{"formula": "rock-salt cesium fluoride", "sg": "No. 225", "case": "-3% (001) biaxial strain", "xc": "GLLB-SC", "remark": "doubtful", "harmonic average of the effective mass of holes over crystal directions [m_0]": 0.962}
{"formula": "indium tin chloride InSnCl3", "sg": "No. 62", "xc": "r2SCAN+rVV10", "volume per atom [Å³ per atom]": 28}
{"formula": "platinum silicide Pt4Si", "sg": "No. 129", "xc": "r²SCAN", "E_f [eV per atom]": -0.5}
{"formula": "silicon", "xc": "LDA", "volume per atom [Å³ per atom]": 20, "observed": "volume = 20.02 Å³/atom (diffraction)"}
{"formula": "Cd2ZnS2Se", "sg": "P3m1", "case": "+3.6% uniaxial strain along [11-20]", "xc": "GW (G₀W₀@PBE)", "calculated lowest direct band-gap energy E_dir [eV]": 1.630}
{"formula": "YGaO3", "sg": "P63/mmc", "xc": "r²SCAN", "D_calc [g cm⁻³]": 5.55, "energy above the convex hull of competing phases [meV atom⁻¹]": 56, "atomization energy per atom [eV per atom]": 6.07}
{"formula": "tantalum oxide Ta7O15", "sg": "No. 119", "xc": "r2SCAN+rVV10, for the best-conducting or the mean polarisation", "first plasmon energy Ep (best-conducting or mean polarisation) [eV]": 2.45}
{"formula": "SnSbTe", "sg": "P-3m1", "xc": "r2SCAN with spin-orbit coupling", "signed inversion gap at the r2SCAN level (positive if normal, negative if inverted) [eV]": -0.75}
{"formula": "LiFeSe2", "sg": "I-42d", "xc": "r2SCAN+rVV10", "electron effective mass for density of states calculations [m_0]": 1.91, "smallest principal value of the conduction-band effective mass tensor [m_0]": 1.81, "m*e along the heaviest axis [m_0]": 2.51, "energy separation to the next conduction band at the CBM [eV]": 0.29, "hole DOS mass [m_0]": 1.71, "smallest principal effective mass of holes [m_0]": 0.94}
{"formula": "spinel magnesium gallate", "sg": "No. 227", "xc": "GGA-PBEsol", "remark": "doubtful", "harmonic average of the effective mass of holes over crystal directions [m_0]": 1.399}
{"formula": "CuAu-ordered Ga0.5Al0.5As", "xc": "HSE06@PBE", "calculated electronic band gap [eV]": 1.8}
{"formula": "CaNi2CuIn2 intermetallic", "sg": "No. 191", "xc": "r²SCAN", "D_calc [g cm⁻³]": 7.03, "atomization energy per atom [eV per atom]": 3.57, "DOS at EF [per eV per atom]": 0.615}
{"formula": "WNb2CN2", "sg": "P-6m2", "xc": "r²SCAN", "E_f [eV per atom]": -0.7}
{"formula": "Li2Nb8Rh7Pt2 intermetallic", "sg": "No. 166", "xc": "r2SCAN+rVV10", "remark": "the magnetic order is undecided", "magnetization M [μB/atom]": 0.0}
{"formula": "MnFe2Al intermetallic", "sg": "No. 139", "case": "(100) plane strained biaxially by +2%, remaining dimensions unchanged", "xc": "WC", "maximum spin magnetic moment on a single atom [Bohr magnetons]": 2.220}
{"formula": "SbBr2F", "sg": "No. 8", "xc": "HSE", "calculated electronic band gap [eV]": 3.6}
{"formula": "thallium mercury fluoride TlHgF3", "sg": "No. 62", "xc": "r2SCAN+rVV10", "volume per atom [Å³ per atom]": 17}
{"formula": "vacancy-ordered double perovskite Rb2TeBr6", "sg": "Fm-3m", "xc": "GGA-PBE", "D_calc [g cm⁻³]": 3.77, "energy above the convex hull of competing phases [meV atom⁻¹]": -58, "atomization energy per atom [eV per atom]": 2.42}
{"formula": "lithium manganese palladium germanide LiMnPdGe", "sg": "No. 216", "case": "double counting: fixed, kelvin: 600", "xc": "PBEsol+DMFT at 600 K with a fixed double counting", "smaller of the magnetic-ion shares of the valence and conduction band edge states in DMFT, taken as 0 when no gap exists or a wide band sets it [%]": 0.0}
{"formula": "Ga2AlP2As", "sg": "No. 156", "case": "(11-20) face, d_slab = 3.9 Å", "xc": "PW91", "remark": "doubtful: it includes the strain energy of another functional's geometry", "surface energy σ [J m-2]": 0.6}
{"formula": "lutetium molybdenum fluoride LuMoF6", "sg": "No. 83", "xc": "r²SCAN", "D_calc [g cm⁻³]": 4.43, "energy above the convex hull of competing phases [meV atom⁻¹]": 52, "atomization energy per atom [eV per atom]": 5.35}
{"formula": "SrYCuTe3", "sg": "Cmcm", "xc": "r2SCAN+rVV10", "G [GPa]": 12, "Young modulus [GPa]": 34}
{"formula": "HfNbReRu intermetallic", "sg": "No. 216", "xc": "r²SCAN", "magnetization M [μB/atom]": 0.0}
{"formula": "TbH2", "sg": "Fm-3m", "xc": "PBEsol, Reuss's bound at 300 K", "PBEsol Reuss bulk modulus KR at 300 K [GPa]": 81}
{"formula": "Ba(OH)2·H2O", "sg": "No. 6", "xc": "r²SCAN", "D_calc [g cm⁻³]": 3.73, "energy above the convex hull of competing phases [meV atom⁻¹]": 24, "atomization energy per atom [eV per atom]": 4.08, "observed": "Ba(OH)2(H2O) (phase not stated): density = 3.743 g/cm³ (298 K)"}
{"formula": "antifluorite rubidium sulfide", "case": "+2.4% (110) biaxial strain", "xc": "HSE", "calculated electronic band gap [eV]": 2.9}
{"formula": "tetragonal BiOCl", "sg": "P4/nmm", "xc": "r2SCAN, of the electrons alone, at long wavelengths", "linear birefringence": 0.295, "RI": 2.354, "observed": "size of the birefringence = 0.03 (bismoclite, at 589 nm), refractive index = 2.15 (tetragonal, E0_1 type, at 589 nm)"}
{"formula": "half-Heusler TaFeSb", "xc": "TPSS", "elastic constant C44 [GPa]": 80.05, "Poisson's ratio from the Hill-averaged bulk and shear moduli": 0.284, "longitudinal sound velocity vl (polycrystalline) [km s⁻¹]": 5.215, "shear sound speed (polycrystalline) [km s⁻¹]": 2.864, "Debye temperature from elastic constants [K]": 368.0}
{"formula": "sodium indium selenide NaInSe2", "sg": "No. 166", "case": "-3.6% (0001) biaxial strain", "xc": "GGA-PBE", "calculated electronic band gap [eV]": 0.9}
{"formula": "TaNi2 intermetallic", "sg": "No. 139", "case": "+2% uniaxial strain parallel to [110]", "xc": "GGA-PBEsol", "calculated electronic band gap [eV]": 0.0}
{"formula": "thallium tantalum nitride TlTaN2", "sg": "No. 166", "xc": "r2SCAN+rVV10", "magnetization M [μB/atom]": 0.0}
{"formula": "CeTi2Si2C", "sg": "P4/mmm", "xc": "GGA-PBE", "D_calc [g cm⁻³]": 5.14, "energy above the convex hull of competing phases [meV atom⁻¹]": 10, "atomization energy per atom [eV per atom]": 6.08, "DOS at EF [per eV per atom]": 0.88}